Simulation summary

When BaSrYNbO6 (P222) is calculated with DFT-r2SCAN, the effective mass of electrons along the crystallographic b axis is 0.62 m₀, the electron effective mass along a is 0.63 m₀ and the electron effective mass along c is 4.5 m₀. When Mg3ZnO4 (I4/mmm) is calculated with DFT-r2SCAN, the mass per unit volume is 4.48 g/cm³, the decomposition energy (negative if stable) is 22 meV per atom and the cohesion energy is 4.86 eV per atom. We ran SevenNet-l3i5 (machine-learned potential) on BaSr3Au4Si4 (C2/m) and found that its lowest ω_opt(Γ) (< 0 if imaginary) is 43.28 cm-1. When the XeF2(101)/Ba2OTe(001) interface is calculated with r²SCAN+rVV10 with HSE06 band edges, the valence-band offset (XeF2 minus Ba2OTe) is -2.15 eV and the conduction-band offset (XeF2 minus Ba2OTe) is -0.686 eV. When Ni2Al (Pnma) is calculated with DFT-r2SCAN, the partial DOS of Ni 3d states at EF per eV and Ni atom is 0.65 and the partial DOS of Al 3p states at EF per eV and Al atom is 0.23. When CuAl3P2Se2 (P-4m2) (+1% isotropic strain within the (001) plane) is calculated with DFT-r2SCAN, the lowest ω_opt(Γ) (< 0 if imaginary) is 65.23 cm-1. We ran r²SCAN+U on NaTlWF6 (P-31c) and found that its effective density of states in the valence band at room temperature is 1.9e+20 cm⁻³, its E(VB) − E(VB−1) in the spin channel of the valence-band maximum is 0.01 eV and its energy separation between the spin-up and spin-down valence-band maxima is 2.26 eV. We ran DFT-r2SCAN on BaLaRh4 (F-43m) and found that its number of electrons in occupied 4d states per Rh atom is 8.4 and its Rh 4d-band center vs. EF (occupied states) is -1.94 eV. When Ta2NbIr (Ama2) is calculated with PET-OMAD-S (machine-learned potential), the lowest ω_opt(Γ) (< 0 if imaginary) is 99.36 cm-1. When a neutral Fe-site vacancy (VFe) in iron monoaluminide (FeAl) (P4/mmm) (Fe-rich) is calculated with DFT-r2SCAN, the formation energy is 0.42 eV. We ran r²SCAN+U on SrFePuO6 (P-31c) and found that its electron effective mass is 17.00 m₀. We ran r²SCAN+rVV10 on CsGdHgSe3 (Cmcm) and found that its average gadolinium spin moment with its induced spin polarisation included is 7 Bohr magnetons. When magnesium molybdate (MgMoO4) (Cmcm) is calculated with DFT-r2SCAN, the root-mean-square displacement of Mg along one axis at 298 K is 0.083 Å, the root-mean-square displacement of Mo along one axis at 298 K is 0.072 Å and the root-mean-square displacement of O along one axis at 298 K is 0.094 Å. When europium hexaboride (EuB6) (Pm-3m) is calculated with revPBE+D3, the bulk elastic modulus is 158 GPa. Experimentally, it has a bulk modulus of 141 GPa. When Ba5Sr6Ca (Immm) is calculated with DFT-r2SCAN, the formation enthalpy is -0.01 eV per atom. When the interface of Si0.5Ge0.5 on Si(110) is calculated with DFT-HSE06 (remark: the alloy is an ordered stand-in), the valence-band offset (Si0.5Ge0.5 minus Si) is 0.43 eV and the conduction-band offset (Si0.5Ge0.5 minus Si) is -0.05 eV. We ran PBEsol with spin–orbit coupling on Ti4WIr3 (I4/mmm) and found that its superconducting critical temperature Tc at μ* = 0.10 is 1.2 K and its superconducting critical temperature Tc at μ* = 0.16 is 0.26 K. When Na2AgCeCl8 (P-1) is calculated with DFT-HSE06, the largest sphere-integrated Ag moment magnitude is 0.42 Bohr magnetons and the largest sphere-integrated Cl moment magnitude is 0.12 Bohr magnetons. When holes in HfVO4F (C2/m) is calculated with HSE06 with spin–orbit coupling (remark: The holes are so heavy that they may hop rather than move in bands, which the calculation assumes), the thermopower at 900 K for a doping level of 1e+18 cm⁻³ is 817 μV/K, the thermopower at 900 K for a doping level of 1e+19 cm⁻³ is 619 μV/K, the thermopower at 900 K for a doping level of 1e+20 cm⁻³ is 420 μV/K and the thermopower at 900 K for a doping level of 1e+21 cm⁻³ is 217 μV/K. We ran DFT (LDA) on CaMnCr4Se8 (F-43m) and found that its magnetization M is 1.21 μB per atom. When Cs3MnF6 (I4/mmm) is calculated with DFT-HSE06, the largest sphere-integrated Mn moment magnitude is 3.31 Bohr magnetons. We ran r²SCAN with HSE06 band edges on a film of crystalline Hf3ScN4 on a-Al2O3, interfacial oxygen 4.5 nm⁻² (remark: a learned potential made the glass; doubtful) and found that its Schottky barrier height for holes is 4.009 eV. When BaCu2Sn2 (C2/m) is calculated with DFT-r2SCAN, the electronic density of states near the Fermi level (within about 0.2 eV) is 0.421 states/eV per atom. We ran DFT-r2SCAN on copper dialuminide (CuAl2) (Pnma) and found that its partial DOS of Cu 3d states at EF per eV and Cu atom is 0.068 and its partial DOS of Al 3p states at EF per eV and Al atom is 0.23. When AlGaN2(000-1) covered by Ru is calculated with DFT-r2SCAN, the interfacial energy γ is 2.45 J m⁻². We ran vdW-DF3-opt2 on Cs6SCl (C2/m) and found that its mass per unit volume is 2.61 g/cm³, its decomposition energy (negative if stable) is 62 meV per atom and its N(EF) is 0.54 per eV per atom. When HfMnRhIr (F-43m) is calculated with DFT-r2SCAN (remark: metallic, and in good metals electrons carry most of the heat), the bulk-to-shear modulus ratio is 2.73, the speed of sound (longitudinal) is 4.65 km/s, the S-wave velocity VS is 2.31 km/s, the vm is 2.59 km/s, the Debye temperature (ΘD) is 307 K and the κL,min is 0.82 W m⁻¹ K⁻¹. We ran DFT-r2SCAN on VPdGa2 (P4/mmm) and found that its absorptive part of the interband relative permittivity at 3 eV is 15 and its absorptive part of the interband relative permittivity at 5 eV is 9.7. When magnesium ditelluride (MgTe2) (I4/mcm) is calculated with DFT-PBEsol (remark: without LO-TO splitting), the highest optical phonon frequency at Γ is 176 cm-1. When Ni4CoGeO8 (F-43m) is calculated with DFT-HSE06, the site magnetic moment (max.) is 3.03 Bohr magnetons and the magnetization is 0.25 T. When electron carriers in cesium lead carbonate fluoride (CsPb(CO3)F) (P-6m2) is calculated with r²SCAN with spin–orbit coupling, the (PF/τ)_max (600 K, abs(S) ≥ 100 μV/K) is 21 ×10¹⁰ W/(m K² s). We ran DFT-PBEsol on MoTiSiGe3 (C2) (-2.25% (010) biaxial strain, out-of-plane dimension fixed) (remark: without LO-TO splitting) and found that its highest optical phonon frequency at Γ is 394 cm-1.